| crystal | space group | case | experiment | functional | remark | result |
|---|---|---|---|---|---|---|
| Sn5S2Se3 | I4/mmm | - | - | HSE06 | - | ΔH_f -0.37 eV/atom |
| B1 La1 O3 | R3m, no. 160 | - | B1 La1 O3 (Pnma): refractive index 1.877 (powder, at 589 nm, middle principal value, grain immersion in white light), refractive index 1.882 (at 589 nm, greatest principal value) | r2SCAN shifted to the HSE06 gap | - | n_⊥c (λ = 589 nm) 1.91; real part of the refractive index for E ∥ c at 589 nm 1.82 |
| Cd1 Hg1 Mg2 Te6 Zn2 | P2, no. 3 | +1.2% isotropic strain within the (001) plane | - | HSE06 | without LO-TO splitting | ω_max(Γ) 260 cm-1 |
| B3 AlP | - | - | - | revPBE+D3 | - | elastic stiffness c33 133 GPa; elastic stiffness c44 62.3 GPa; elastic stiffness c66 62.3 GPa |